First-principles data

crystal; space group; system; theory; calculated band gap [eV]; experimental value
O1-NiO₂; P3̄m1; ε_[11̄00] = +0.75%, uniaxial; DSH; 2.46; -
Sc₂S₂Te; Immm; -; r2SCAN; 1.13; -
HfSnO₄(001); P2/c; 10.5 Å slab; HISS; 5.02; -
LaAgTi₂O₆; Pc; -; r2SCANh; 2.79; -
NaTiSnCl₆; C2/c; -; r2SCAN+U+rVV10; 1.66; -
K₂P; R3̄m; -; HSE06; 0.70; -
YAl₂B₂N₅; Imm2; -; DSH; 2.52; -
Ag₃P₁₁; Cm; at 4.5 GPa; HSEsol; 1.31; -
BeS; P4₂/mnm; +4.5% (001) biaxial strain; r2SCAN; 3.83; unstrained BeS (F-43m): band gap = 5.5 eV
Cs₂WO₄; Fmm2; -; r2SCAN+rVV10; 4.98; -
Cr₂B; Fddd; -; HSEsol; 0.00; band gap = 0 eV (a metal, no gap)
Ba₂PdZn₄Si₃; P4̄m2; -; HSE06; 0.00; -